Values from experiment

formula & method & volume of the conventional unit cell \\
\hline
TbSe (NaCl type, Fm-3m, 8 atoms per cell) & experiment & 189.2 Å³, or 23.65 Å³ per atom \\
Hf4N3 (ζ, R-3m, hexagonal axes, Z = 3, X-ray powder diffraction) & experiment & 278.4 Å³, or 13.26 Å³ per atom \\
CaZn2Si2 (I4/mmm, 10 atoms per cell) & experiment & 184 Å³, or 18.40 Å³ per atom \\
Pr4In21Pd10 (C2/m, Z = 2, diffraction) & experiment & 1465 Å³, or 20.92 Å³ per atom \\
SrPtSb (ordered AlB2 type, P-6m2, 3 atoms per cell) & experiment & 79.18 Å³, or 26.39 Å³ per atom \\
Cd2H16C4O15S (C2/c, Z = 4, 295 K, diffraction) & experiment & 1529 Å³, or 10.06 Å³ per atom \\
TiFe2 (MgZn2 type, P63/mmc, Z = 4, X-ray diffraction) & experiment & 155.1 Å³, or 12.92 Å³ per atom \\
FeCl2 (R-3m, hexagonal axes, Z = 3, diffraction) & experiment & 197.1 Å³, or 21.91 Å³ per atom \\
MnS (face-centred cubic, Fm-3m, 8 atoms per cell, X-ray diffraction) & experiment & 140.6 Å³, or 17.58 Å³ per atom \\
Mn3SnN (Pm-3m, Z = 1) & experiment & 66.92 Å³, or 13.38 Å³ per atom \\
OsC4Cl2O4 (P42/mnm, 22 atoms per cell, diffraction) & experiment & 391.8 Å³, or 17.81 Å³ per atom \\
CdH2SeO5 (P21/c, Z = 4, diffraction) & experiment & 417.4 Å³, or 11.59 Å³ per atom \\
Cu2SnS3 (Cmc21, 24 atoms per cell, laboratory powder XRD) & experiment & 479.9 Å³, or 20.00 Å³ per atom \\
K2IrCl6 (Fm-3m, 36 atoms per cell, 300 K, synchrotron powder XRD) & experiment & 932.7 Å³, or 25.91 Å³ per atom \\
Mg3Au (P-3c1, 24 atoms per cell, diffraction) & experiment & 479 Å³, or 19.96 Å³ per atom \\
Th2Se5 (Pbcn, 28 atoms per cell, diffraction) & experiment & 673.8 Å³, or 24.07 Å³ per atom \\